Formula	Space group	System	Theory	Remark	Result	expt.
K₃Bi₃USe₈	R3̄m, #166	-	HSE	-	theoretical minimum direct band gap 2.23 eV	-
CsPaSe3	P63/mmc	-	HSEsol	-	theoretical minimum direct band gap 1.43 eV; density 5.59 g/cc; decomposition energy ΔE_d (compound minus competing phases) 30 meV/atom	-
BaCr(PO₄)₂	P3̄, #147	-	r2SCAN+U	-	theoretical minimum direct band gap 0.77 eV	-
ZnFeGeO₄	P4₁22, #91	-	HSE	-	theoretical minimum direct band gap 2.18 eV	-
Ba2OsH6	Fm-3m	-	HSE	-	theoretical minimum direct band gap 3.38 eV; bandgap calculated with spin–orbit coupling (SOC) 2.82 eV; theoretical direct band gap with SOC 3.12 eV	-
Li3Co3FeO8	C2/m	-	HSE	-	theoretical minimum direct band gap 2.70 eV	-
BaZrN2	P4/nmm	-	B3LYP	-	theoretical minimum direct band gap 2.60 eV; density 5.69 g/cc; decomposition energy ΔE_d (compound minus competing phases) -143 meV/atom	smallest direct gap 1.99 eV (298 K, diffuse reflectance)
C₈H₂O₄Br₄	C2/m, #12	-	r2SCAN+rVV10	-	theoretical minimum direct band gap 3.75 eV	-
C₂₆H₂₈CoN₂O₁₀	P1̄, #2	-	HSE	-	theoretical minimum direct band gap 3.99 eV	-
calcium triphosphide	C2/m, #12	-	HSE	-	theoretical minimum direct band gap 0.08 eV; bandgap calculated with spin–orbit coupling (SOC) 0.08 eV; theoretical direct band gap with SOC 0.08 eV	-
C₁₀H₁₄MnO₉	P1̄, #2	-	r2SCAN+rVV10	-	theoretical minimum direct band gap 2.84 eV	-
FrRu(SO₄)₂	C2/m, #12	-	HSE	-	theoretical minimum direct band gap 2.40 eV	-
Cs₅SbO₄F₂	Amm2, #38	-	r2SCAN+rVV10	-	theoretical minimum direct band gap 3.55 eV; bandgap calculated with spin–orbit coupling (SOC) 3.54 eV	-
cesium strontium bromide	Pnma, #62	-	HSE	-	theoretical minimum direct band gap 5.80 eV	-
CsPbI2Br	Pnma	on the r2SCAN+rVV10 structure	HISS	-	theoretical minimum direct band gap 2.55 eV	-
C₁₅H₁₆ClCuN₃O₂	P1̄, #2	-	HSE	-	theoretical minimum direct band gap 2.99 eV	-
Pr₂W₂O₉	P2₁/c, #14	-	HSE	4f levels left out	theoretical minimum direct band gap 4.79 eV; bandgap calculated with spin–orbit coupling (SOC) 4.74 eV; theoretical direct band gap with SOC 4.74 eV	-
CuInTiSe₃	Cmcm, #63	-	HSE	-	theoretical minimum direct band gap 0.21 eV; bandgap calculated with spin–orbit coupling (SOC) 0.15 eV; theoretical direct band gap with SOC 0.20 eV	-
UWO₅	Pcca, #54	-	HSE	-	theoretical minimum direct band gap 0.51 eV	-
MgAl2Te4	I-42m	-	HSE	-	theoretical minimum direct band gap 2.29 eV	-
bismuth disulfide	C2/m, #12	-	HSE	-	theoretical minimum direct band gap 1.91 eV	-
C₃H₉Br₃P₂	P2₁/c, #14	-	r2SCAN+rVV10	-	theoretical minimum direct band gap 2.83 eV	-
C₁₂H₁₄N₄O₂	P2₁/c, #14	-	r2SCAN+rVV10	-	theoretical minimum direct band gap 3.39 eV	-
Li4TiTcO6	C2	-	HSE	-	theoretical minimum direct band gap 3.11 eV	-